PBEsol run on ordered Cd0.5Zn0.5Se0.75Te0.25 (Pm, monoclinic) finished: lowest zone-center optical phonon frequency (negative if imaginary) = 32.81 1/cm
PBEsol run on GeSi2 (P-3m1, trigonal) finished: lowest zone-center optical phonon frequency (negative if imaginary) = 73.74 1/cm, direction-averaged lattice contribution to the thermal conductivity at 300 K = 64.58 W/(m K), κL perpendicular to c at 300 K = 70.61 W/(m K), c-axis lattice thermal conductivity at 300 K = 52.52 W/(m K), average lattice thermal conductivity of the isotopically pure crystal at 300 K = 73.50 W/(m K)
PET-MAD-S 1.6 (machine-learned potential) run on ordered ZnS0.4Se0.4Te0.2 (Imm2, orthorhombic) finished: lowest zone-center optical phonon frequency (negative if imaginary) = 50.90 1/cm, direction-averaged lattice contribution to the thermal conductivity at 300 K = 12.41 W/(m K), average lattice thermal conductivity of the isotopically pure crystal at 300 K = 12.92 W/(m K)
PBEsol run on magnesium pyrovanadate (C2/m, monoclinic) finished: lowest zone-center optical phonon frequency (negative if imaginary) = 74.96 1/cm
r²SCAN run on zinc pyrophosphate (C2/c, monoclinic) finished: lowest zone-center optical phonon frequency (negative if imaginary) = 89.12 1/cm, average high-frequency dielectric constant = 2.950, direction-averaged n(0) = 1.718
PBEsol run on MgTiIrZn (F-43m, cubic) finished: lowest zone-center optical phonon frequency (negative if imaginary) = 111.7 1/cm, λ = 0.520, electron mean free path at 300 K = 2.869 nm
PBEsol run on aluminum antimonide (P42/mnm, tetragonal) finished: lowest zone-center optical phonon frequency (negative if imaginary) = 12.04 1/cm, direction-averaged lattice contribution to the thermal conductivity at 300 K = 12.17 W/(m K), κL perpendicular to c at 300 K = 10.78 W/(m K), c-axis lattice thermal conductivity at 300 K = 14.97 W/(m K) [experiment: AlSb (F-43m): thermal conductivity = 57 W/(m K) (300 K, handbook value), thermal conductivity = 56 W/(m K) (300 K); AlSb (cubic, F-43m): thermal conductivity = 0.57 W/(cm K) (300 K)]
PET-OMAD-S (machine-learned potential) run on Pt2SeS (Fmmm), -2.25% uniaxial strain along [100], other dimensions held finished: lowest zone-center optical phonon frequency (negative if imaginary) = 52.72 1/cm
r²SCAN run on wurtzite indium antimonide (P63mc, hexagonal), +0.75% axial strain in the [0001] direction finished: lowest zone-center optical phonon frequency (negative if imaginary) = 32.39 1/cm
PET-OMAD-S (machine-learned potential) run on strontium zinc oxide (R-3m, rhombohedral), at a pressure of 3 GPa finished: lowest zone-center optical phonon frequency (negative if imaginary) = 135.3 1/cm
PBEsol run on Pb2ZnSe2Te (P-3m1, trigonal), constrained to the Pb2CdSe2Te lattice finished: lowest zone-center optical phonon frequency (negative if imaginary) = -45.54 1/cm
r²SCAN run on RbCO3 (R-3c), -2.4% biaxial strain in the (11-20) plane finished: lowest zone-center optical phonon frequency (negative if imaginary) = -28.87 1/cm
BLYP run on AlAsO4 (F-43m) finished: lowest zone-center optical phonon frequency (negative if imaginary) = -113.3 1/cm
GFN1-xTB (tight binding) run on zinc-blende BeSe (F-43m), -1.2% biaxial strain in the (111) plane finished: lowest zone-center optical phonon frequency (negative if imaginary) = 561.0 1/cm
PET-MAD-S 1.6 (machine-learned potential) run on Mg5Ag6Cd (Immm, orthorhombic) finished: lowest zone-center optical phonon frequency (negative if imaginary) = 35.81 1/cm
r²SCAN run on CsNa2BiBr6 (R3), +2.4% biaxial strain in the (0001) plane finished: lowest zone-center optical phonon frequency (negative if imaginary) = 27.78 1/cm, average high-frequency dielectric constant = 3.173, direction-averaged n(0) = 1.781, ne − no = -0.025
MACE-MPA-0 (machine-learned potential) run on Ir2AgAuSn8 (I4/mmm, tetragonal) finished: lowest zone-center optical phonon frequency (negative if imaginary) = 54.13 1/cm
PBEsol run on La2CuNi2 (Immm, orthorhombic) finished: lowest zone-center optical phonon frequency (negative if imaginary) = 84.24 1/cm, λ = 0.796, electron mean free path at 300 K = 2.256 nm
Hartree-Fock run on zinc orthovanadate (P-1, triclinic), at a pressure of 15 GPa finished: lowest zone-center optical phonon frequency (negative if imaginary) = -54.21 1/cm
PET-OMAD-S (machine-learned potential) run on Nb5WSn2 (P-4m2, tetragonal) finished: lowest zone-center optical phonon frequency (negative if imaginary) = 83.95 1/cm
r²SCAN run on Ba2TlPCl2 (P-6m2, hexagonal), -2.25% [1-100] uniaxial strain, lateral dimensions fixed finished: lowest zone-center optical phonon frequency (negative if imaginary) = 28.37 1/cm
PBEsol run on NiAgIn2 (Imm2, orthorhombic) finished: lowest zone-center optical phonon frequency (negative if imaginary) = 70.02 1/cm
HISS run on Au2AgZn (Fm-3m, cubic), at a pressure of 16 GPa finished: lowest zone-center optical phonon frequency (negative if imaginary) = 114.2 1/cm
r²SCAN run on Cu3Ag (I4/mmm, tetragonal) finished: lowest zone-center optical phonon frequency (negative if imaginary) = 120.1 1/cm